First-principles data

At the PET-OMAD-S (machine-learned potential) level, cubic Sr6N2BiSb (space group Fm-3m) shows a directionally averaged linear coefficient of thermal expansion (CTE) at room temperature of 12.05 ppm/K, a heat-capacity-weighted average of the mode Grüneisen parameters at room temperature of 1.241, a Cp(300 K) of 238.6 J/(mol K) and a 298.15 K entropy of 399.9 J/(mol K).
According to PBEsol+DMFT, trigonal VTaCSe2 (space group P3m1) (+0.75% equibiaxial strain in (11-20)) has a linear specific heat coefficient γ of 2.880 mJ/(mol K²).
At the PBEsol+DMFT level, Zr5TiO6 (space group P-6) shows a linear specific heat coefficient γ of 1.08 mJ/(mol K²).
According to PBEsol+DMFT, monoclinic Nb6C2O3N (space group Cm) has a linear specific heat coefficient γ of 10.45 mJ/(mol K²).
At the PBEsol+DMFT level, tetragonal RbFeIrAs2 (space group I-4m2) shows a linear specific heat coefficient γ of 11.315 mJ/(mol K²).
At the r2SCAN+U level, rhombohedral Co2FeSnO6 (space group R3) shows a CV at 50 K of 17 J/(mol K), a CV at 100 K of 62 J/(mol K), a CV at 200 K of 142 J/(mol K), a CV at 298 K of 187 J/(mol K), a CV at 600 K of 230 J/(mol K) and a CV at 1000 K of 242 J/(mol K).
At the r²SCAN level, Y2GaS (space group Cmcm) shows an energy above the convex hull of 4 meV per atom, a cohesive energy Ec of 5.05 eV/atom, a DOS(EF) of 0.39 per eV per atom, a band value of the electronic specific heat coefficient of 3.64 mJ/(mol K²) and a crystallographic density Dx of 5.16 g cm⁻³.
According to r²SCAN, monoclinic La4RuPd (space group C2/c) has an energy above the convex hull of 56 meV per atom, a cohesive energy Ec of 4.76 eV/atom, a DOS(EF) of 1.07 per eV per atom, a band value of the electronic specific heat coefficient of 15.12 mJ/(mol K²) and a crystallographic density Dx of 6.67 g cm⁻³.
According to r²SCAN, tetragonal Mg2Ru5GaP2 (space group P4/mbm) has an energy above the convex hull of 0.0 meV per atom, a cohesive energy Ec of 4.94 eV/atom, a DOS(EF) of 0.55 per eV per atom, a band value of the electronic specific heat coefficient of 12.9 mJ/(mol K²) and a crystallographic density Dx of 7.99 g cm⁻³.
At the r²SCAN level, monoclinic BeAlSiO4(OH) (space group P2_1/c) shows a CV at 50 K of 4.5 J/(mol K), a CV at 100 K of 27.0 J/(mol K), a CV at 200 K of 82.8 J/(mol K), a CV at 298 K of 124.2 J/(mol K), a CV at 600 K of 182.7 J/(mol K) and a CV at 1000 K of 203.4 J/(mol K). Experiment gives BeAlSiO4(OH) (P21/c) a heat capacity of 126.8 J/(mol K) (298.15 K, evaluated compilation).
At the r²SCAN level, orthorhombic CrFe2Ni (space group Cmm2) shows an energy above the convex hull of 189 meV per atom, a cohesive energy Ec of 4.24 eV/atom, a DOS(EF) of 0.74 per eV per atom, a band value of the electronic specific heat coefficient of 6.96 mJ/(mol K²) and a crystallographic density Dx of 8.18 g cm⁻³.
According to r²SCAN, orthorhombic MnAu3 (space group Pmmn) has an energy above the convex hull of 9 meV per atom, a cohesive energy Ec of 3.60 eV/atom, a DOS(EF) of 0.36 per eV per atom, a band value of the electronic specific heat coefficient of 3.44 mJ/(mol K²), a crystallographic density Dx of 15.81 g cm⁻³ and a formation energy with SOC of -0.240 eV/atom.
According to PBEsol+DMFT, monoclinic Sr2Fe2BiAsN (space group Cm) has a linear specific heat coefficient γ of 25.998 mJ/(mol K²).
According to r²SCAN, rhombohedral Y3Ni2Al7 (space group R-3m) has an energy above the convex hull of 17 meV per atom, a cohesive energy Ec of 4.52 eV/atom, a DOS(EF) of 0.45 per eV per atom, a band value of the electronic specific heat coefficient of 12.7 mJ/(mol K²) and a crystallographic density Dx of 4.42 g cm⁻³.
At the r²SCAN level, orthorhombic SrLaGa4 (space group Immm) shows an energy above the convex hull of 13 meV per atom, a cohesive energy Ec of 3.55 eV/atom, a DOS(EF) of 0.40 per eV per atom, a band value of the electronic specific heat coefficient of 5.58 mJ/(mol K²) and a crystallographic density Dx of 5.67 g cm⁻³.
At the r²SCAN level, Sc3InAl (space group Cmcm) shows an energy above the convex hull of 81 meV per atom, a cohesive energy Ec of 4.01 eV/atom, a DOS(EF) of 0.68 per eV per atom, a band value of the electronic specific heat coefficient of 8.00 mJ/(mol K²) and a crystallographic density Dx of 4.24 g cm⁻³.
According to r2SCAN+rVV10, amorphous Hf42La31Al15Zr12 oxide (remark: a learned potential made the glass) has a vibrational entropy at room temperature of 2.54 k_B per atom and a zero-point energy per atom of 65.1 meV per atom.
At the PBEsol+DMFT level, tetragonal YFeB (space group P4/nmm) shows a linear specific heat coefficient γ of 11.745 mJ/(mol K²).
According to r²SCAN, orthorhombic magnesium tungstate (MgWO4) (space group Cmcm) has a softest optical mode frequency at q = 0 (negative if unstable) of 91.23 cm^-1, a directionally averaged linear coefficient of thermal expansion (CTE) at room temperature of 10.53 ppm/K, a heat-capacity-weighted average of the mode Grüneisen parameters at room temperature of 0.851, a Cp(300 K) of 110.04 J/(mol K) and a 298.15 K entropy of 114.18 J/(mol K). In the lab, MgWO4 (P2/c) shows a linear thermal expansion coefficient of 8.26 10⁻⁶/K (along b, 303 to 873 K, high-temperature powder XRD). In the lab, MgWO4 (monoclinic, P2/c) shows a heat capacity of 109.14 J/(mol K) (298.15 K) and a standard entropy of 101.2 J/(mol K) (298 K).
According to r²SCAN, hexagonal Cu2Ge (space group P-62m) has an energy above the convex hull of 120 meV per atom, a cohesive energy Ec of 3.77 eV/atom, a DOS(EF) of 0.27 per eV per atom, a band value of the electronic specific heat coefficient of 1.89 mJ/(mol K²) and a crystallographic density Dx of 8.41 g cm⁻³.
According to r²SCAN, K4PbO4 (space group P-1) has a CV at 50 K of 65.7 J/(mol K), a CV at 100 K of 130.5 J/(mol K), a CV at 200 K of 181.8 J/(mol K), a CV at 298 K of 200.7 J/(mol K), a CV at 600 K of 217.8 J/(mol K) and a CV at 1000 K of 222.3 J/(mol K).
According to r²SCAN, monoclinic Fe4Pd5Pt2 (space group C2/m) has an energy above the convex hull of 34 meV per atom, a cohesive energy Ec of 4.78 eV/atom, a DOS(EF) of 0.59 per eV per atom, a band value of the electronic specific heat coefficient of 15.4 mJ/(mol K²), a crystallographic density Dx of 12.16 g cm⁻³ and a formation energy with SOC of -0.185 eV/atom.
According to r2SCAN+rVV10, monoclinic FeNbTe3 (space group P2_1/m) has a S_vib at 50 K of 27.0 J/(mol K), a S_vib at 100 K of 74.5 J/(mol K), a S_vib at 200 K of 146.0 J/(mol K), a S_vib at 298 K of 192.5 J/(mol K), a S_vib at 600 K of 278.0 J/(mol K) and a S_vib at 1000 K of 341.0 J/(mol K).
According to r²SCAN, tetragonal LaFe4Ge6 (space group I-42m) has an energy above the convex hull of 120 meV per atom, a cohesive energy Ec of 4.29 eV/atom, a DOS(EF) of 0.11 per eV per atom, a band value of the electronic specific heat coefficient of 3.0 mJ/(mol K²) and a crystallographic density Dx of 7.49 g cm⁻³.
According to r²SCAN, Y2Zr3Zn2 (space group R3m) has an energy above the convex hull of 50 meV per atom, a cohesive energy Ec of 4.21 eV/atom, a DOS(EF) of 0.31 per eV per atom, a band value of the electronic specific heat coefficient of 5.18 mJ/(mol K²) and a crystallographic density Dx of 6.04 g cm⁻³.
At the r²SCAN level, tetragonal CaNiAl3 (space group I4mm) shows an energy above the convex hull of 106 meV per atom, a cohesive energy Ec of 3.89 eV/atom, a DOS(EF) of 0.45 per eV per atom, a band value of the electronic specific heat coefficient of 5.35 mJ/(mol K²) and a crystallographic density Dx of 3.24 g cm⁻³.
According to r²SCAN, monoclinic Yb5Pd2 (space group C2/c) has an energy above the convex hull of 0.0 meV per atom, a cohesive energy Ec of 3.20 eV/atom, a DOS(EF) of 0.84 per eV per atom, a band value of the electronic specific heat coefficient of 13.86 mJ/(mol K²), a crystallographic density Dx of 9.37 g cm⁻³ and a formation energy with SOC of -0.594 eV/atom.
At the r2SCAN+U+rVV10 level, tetragonal InCrBr2Cl (space group P4/mmm) shows an energy above the convex hull of 52 meV per atom, a DOS(EF) of 0.17 per eV per atom, a band value of the electronic specific heat coefficient of 1.95 mJ/(mol K²) and a crystallographic density Dx of 4.51 g cm⁻³.
According to r²SCAN, orthorhombic MnFeB (space group Cmcm) has an energy above the convex hull of 47 meV per atom, a cohesive energy Ec of 4.96 eV/atom, a DOS(EF) of 0.44 per eV per atom, a band value of the electronic specific heat coefficient of 3.12 mJ/(mol K²) and a crystallographic density Dx of 7.09 g cm⁻³.
According to r2SCAN+rVV10, harmonic, at constant volume, monoclinic SbTeSe4 (space group P2/m) has a molar heat capacity at constant volume at 298 K (harmonic, r²SCAN) of 145.2 J/(mol K).
At the r²SCAN level, hexagonal Mg3PdAl3Si2 (space group P-62m) shows an energy above the convex hull of 0.0 meV per atom, a cohesive energy Ec of 3.59 eV/atom, a DOS(EF) of 0.18 per eV per atom, a band value of the electronic specific heat coefficient of 3.87 mJ/(mol K²) and a crystallographic density Dx of 3.41 g cm⁻³.
At the r²SCAN level, doubly substituted AuSn (Au → Fe at 2 of 10 Au sites, Sn → In at 1 of 10 Sn sites) shows a relative formation volume ΔVf/V_elements of 0.401 %, a ΔHf of -0.136 eV/atom and an E(compound) − E(competing phases) of 0.041 eV/atom.